First-principles data

Calculations on N₂NiSr₂ (I4/mmm, #139) (T = 300 K) with r2SCAN yield a phonon thermal conductivity of 9.3 W/m-K, a k_L (no isotope scattering) of 9.5 W/m-K, a κ_L at 100 nm grain size of 6.4 W/m-K, a lattice component of thermal diffusivity of 4.8 mm²/s, a C_V per unit volume of 1.95 MJ/(m³ K) and a mode-heat-capacity-weighted average anharmonic linewidth as a percentage of frequency of 1.8. With r2SCAN, we obtain for Ag₅Li₅Mg₂ (C2/m, #12) an imaginary part of the interband dielectric function at 0.5 eV of 126, an imaginary part of the interband dielectric function at 0.75 eV of 50, an imaginary part of the interband dielectric function at 1 eV of 26, an imaginary part of the interband dielectric function at 1.25 eV of 16, an imaginary part of the interband dielectric function at 1.5 eV of 9.7 and an imaginary part of the interband dielectric function at 2 eV of 4.5. With r2SCAN+U, we obtain for NiO₈Sr₄Ta (Cmmm, #65) a formation energy from the elements of -2.90 eV per atom. Calculations on K₂NpSc₂Se₆ (C2/m, #12) with r2SCAN+rVV10 yield an average atomic basin volume of potassium from Bader analysis of 22.0 Å³, an average atomic basin volume of scandium from Bader analysis of 10.9 Å³, an average atomic basin volume of neptunium from Bader analysis of 20.0 Å³ and an average atomic basin volume of selenium from Bader analysis of 37.4 Å³. Calculations on ordered Mg₀.₅Cd₀.₅Te (Cm, #8) with r2SCAN+rVV10 shifted to the HSE06 gap yield a zero-frequency electronic refractive index of 2.46, an electronic part of the relative permittivity (ε_el) of 6.04, an optical constant n at 589 nm of 2.69, an optical birefringence (λ → ∞) of 0.006, an optical anisotropy Δn (589 nm) of 0.020 and a direct absorption edge (α = 1 μm⁻¹) of 2.44 eV. Calculations on Y2CoNi3Ge4 (P-4m2) with r2SCAN yield a distance between the nearest nickel and germanium atoms of 2.35 Å, a distance between the nearest cobalt and germanium atoms of 2.38 Å and a distance between the nearest yttrium and germanium atoms of 3.08 Å. With HSE06 with spin–orbit coupling, we obtain for GeSb2Se4 (R3m) a 300 K conductivity-to-relaxation-time ratio (undoped) of 0.32 ×10¹⁸ per Ω m s, a 600 K conductivity-to-relaxation-time ratio (undoped) of 1.5 ×10¹⁸ per Ω m s and a 900 K conductivity-to-relaxation-time ratio (undoped) of 3.5 ×10¹⁸ per Ω m s. With r2SCAN, we obtain for Ir₃PdSi₄Sr₂ (P4̄m2, #115) an elastic stiffness C11 of 178 GPa, an elastic stiffness C12 of 113 GPa, an elastic stiffness C13 of 120 GPa, an elastic stiffness C33 of 178 GPa, an elastic stiffness C44 of 61.5 GPa and an elastic stiffness C66 of 18.0 GPa. Calculations on BiO₁₀TaW₂ (Amm2, #38) with r2SCAN yield an effective hole mass parallel to a of 1.2 m0, a b-axis hole effective mass of 3.8 m0 and a hole eff. mass (c direction) of 4.1 m0. With r2SCAN+rVV10, we obtain for Br₃CdClK₂ (Immm, #71) an energy above the convex hull of 48 meV per atom, an atomization energy per atom of 2.92 eV per atom and a crystallographic density D_x of 3.39 g cm⁻³. In the lab, unstrained Co2MnSi (Fm-3m) shows a volume of 11.09 Å³/atom (diffraction). Calculations on Heusler Co₂MnSi (Fm3̄m, #225) ((111) in-plane biaxial strain of +1%) with LDA yield a mean atomic volume of 10.6 Å³/atom. Calculations on Ag₃LiO₄ (P2/m, #10) with r2SCAN yield a shear modulus G of 13 GPa and an elastic modulus (E) of 39 GPa.